## AlRh2W (P4/mmm, tetragonal)
PET-OMAD-S (machine-learned potential) results
frequency of the lowest Γ-point optical mode (negative values denote imaginary frequencies): 131.1 1/cm
mean linear expansion coefficient α at 300 K: 8.066 ×10⁻⁶ K⁻¹
Grüneisen constant γ at 300 K: 2.081
isobaric heat capacity Cp at T = 300 K: 93.12 J/(mol K)
S_298.15: 118.92 J/(mol K)

## alpha-SnS, at 1.5 gigapascals
r2SCAN results
frequency of the lowest Γ-point optical mode (negative values denote imaginary frequencies): 42.79 1/cm
mean linear expansion coefficient α at 300 K: 10.73 ×10⁻⁶ K⁻¹
Grüneisen constant γ at 300 K: 0.670
isobaric heat capacity Cp at T = 300 K: 47.54 J/(mol K)
S_298.15: 75.58 J/(mol K)
lab value: SnS (Pnma) at ambient pressure: heat capacity 49.3 J/(mol K) (298.15 K, evaluated compilation); SnS (orthorhombic, Pnma) at ambient pressure: standard entropy 77 J/(mol K) (298 K); SnS (α, Pnma) at ambient pressure: linear thermal expansion coefficient 14.1 10⁻⁶/K (300 K, average over axes)

## half-Heusler BiNiSc (F-43m, cubic)
PBEsol results
frequency of the lowest Γ-point optical mode (negative values denote imaginary frequencies): 180.8 1/cm
mean linear expansion coefficient α at 300 K: 10.89 ×10⁻⁶ K⁻¹
Grüneisen constant γ at 300 K: 1.648
isobaric heat capacity Cp at T = 300 K: 71.85 J/(mol K)
S_298.15: 101.19 J/(mol K)

## RhPTe (P213, cubic)
r2SCAN results
frequency of the lowest Γ-point optical mode (negative values denote imaginary frequencies): 115.2 1/cm
mean linear expansion coefficient α at 300 K: 6.938 ×10⁻⁶ K⁻¹
Grüneisen constant γ at 300 K: 1.471
isobaric heat capacity Cp at T = 300 K: 67.89 J/(mol K)
S_298.15: 79.83 J/(mol K)

## SrMg2SbBi (P3m1, trigonal)
PET-OMAD-S (machine-learned potential) results
frequency of the lowest Γ-point optical mode (negative values denote imaginary frequencies): 63.70 1/cm
mean linear expansion coefficient α at 300 K: 14.30 ×10⁻⁶ K⁻¹
linear thermal expansion coefficient perpendicular to the c axis at 300 K: 7.485 ×10⁻⁶ K⁻¹
CTE ∥ c at 300 K: 27.92 ×10⁻⁶ K⁻¹
Grüneisen constant γ at 300 K: 1.170
isobaric heat capacity Cp at T = 300 K: 121.40 J/(mol K)

## ordered Mg0.75Cd0.25O (Pmmm, orthorhombic)
r2SCAN results
frequency of the lowest Γ-point optical mode (negative values denote imaginary frequencies): 114.9 1/cm
mean linear expansion coefficient α at 300 K: 11.51 ×10⁻⁶ K⁻¹
Grüneisen constant γ at 300 K: 1.778
isobaric heat capacity Cp at T = 300 K: 40.30 J/(mol K)
S_298.15: 36.16 J/(mol K)

## Sc3MgN (Pm-3m, cubic)
PBEsol results
frequency of the lowest Γ-point optical mode (negative values denote imaginary frequencies): 191.8 1/cm
mean linear expansion coefficient α at 300 K: 8.574 ×10⁻⁶ K⁻¹
Grüneisen constant γ at 300 K: 1.185
isobaric heat capacity Cp at T = 300 K: 114.15 J/(mol K)
S_298.15: 124.35 J/(mol K)

## PbFCl-type LaSF
PET-OMAD-S (machine-learned potential) results
frequency of the lowest Γ-point optical mode (negative values denote imaginary frequencies): 74.04 1/cm
mean linear expansion coefficient α at 300 K: 8.991 ×10⁻⁶ K⁻¹
linear thermal expansion coefficient perpendicular to the c axis at 300 K: -40.52 ×10⁻⁶ K⁻¹
CTE ∥ c at 300 K: 108 ×10⁻⁶ K⁻¹
Grüneisen constant γ at 300 K: 1.090
isobaric heat capacity Cp at T = 300 K: 71.07 J/(mol K)

## Pd2W (Immm, orthorhombic)
r2SCAN results
frequency of the lowest Γ-point optical mode (negative values denote imaginary frequencies): 116.0 1/cm
mean linear expansion coefficient α at 300 K: 9.274 ×10⁻⁶ K⁻¹
Grüneisen constant γ at 300 K: 2.711
isobaric heat capacity Cp at T = 300 K: 74.07 J/(mol K)
S_298.15: 104.94 J/(mol K)

## Ba2AsCl (R-3m, rhombohedral)
PBEsol results
frequency of the lowest Γ-point optical mode (negative values denote imaginary frequencies): 74.02 1/cm
mean linear expansion coefficient α at 300 K: 22.15 ×10⁻⁶ K⁻¹
Grüneisen constant γ at 300 K: 1.572
isobaric heat capacity Cp at T = 300 K: 100.92 J/(mol K)
S_298.15: 184.04 J/(mol K)

## PbGeSi2O8 (Immm, orthorhombic)
PBEsol results
frequency of the lowest Γ-point optical mode (negative values denote imaginary frequencies): 92.44 1/cm
orientationally averaged electronic relative permittivity εr,∞: 4.619
mean linear expansion coefficient α at 300 K: 6.673 ×10⁻⁶ K⁻¹
Grüneisen constant γ at 300 K: 1.485
isobaric heat capacity Cp at T = 300 K: 208.1 J/(mol K)
S_298.15: 177.4 J/(mol K)

## CdHf (P4/nmm, tetragonal)
PBEsol results
frequency of the lowest Γ-point optical mode (negative values denote imaginary frequencies): 74.97 1/cm
mean linear expansion coefficient α at 300 K: 12.30 ×10⁻⁶ K⁻¹
Grüneisen constant γ at 300 K: 1.749
isobaric heat capacity Cp at T = 300 K: 50.64 J/(mol K)
S_298.15: 87.72 J/(mol K)

## TaTiN2 (P-3m1, trigonal)
PBEsol results
frequency of the lowest Γ-point optical mode (negative values denote imaginary frequencies): 194.8 1/cm
mean linear expansion coefficient α at 300 K: 6.385 ×10⁻⁶ K⁻¹
linear thermal expansion coefficient perpendicular to the c axis at 300 K: 8.727 ×10⁻⁶ K⁻¹
CTE ∥ c at 300 K: 1.700 ×10⁻⁶ K⁻¹
Grüneisen constant γ at 300 K: 1.855
isobaric heat capacity Cp at T = 300 K: 78.96 J/(mol K)

## Sc2InN3 (Pmmm)
r2SCAN results
frequency of the lowest Γ-point optical mode (negative values denote imaginary frequencies): 108.2 1/cm
mean linear expansion coefficient α at 300 K: 8.448 ×10⁻⁶ K⁻¹
Grüneisen constant γ at 300 K: 1.871
isobaric heat capacity Cp at T = 300 K: 119.70 J/(mol K)
S_298.15: 112.14 J/(mol K)

## HgSO4 (Pmn21)
r2SCAN results
frequency of the lowest Γ-point optical mode (negative values denote imaginary frequencies): 41.58 1/cm
mean linear expansion coefficient α at 300 K: 13.04 ×10⁻⁶ K⁻¹
Grüneisen constant γ at 300 K: 1.214
isobaric heat capacity Cp at T = 300 K: 103.86 J/(mol K)
S_298.15: 138.54 J/(mol K)
lab value: heat capacity 102.3 J/(mol K) (298 K), standard entropy 140 J/(mol K) (298 K)

## GaIrRuHf (F-43m, cubic)
PBEsol results
frequency of the lowest Γ-point optical mode (negative values denote imaginary frequencies): 169.7 1/cm
mean linear expansion coefficient α at 300 K: 7.106 ×10⁻⁶ K⁻¹
Grüneisen constant γ at 300 K: 1.918
isobaric heat capacity Cp at T = 300 K: 96.08 J/(mol K)
S_298.15: 133.04 J/(mol K)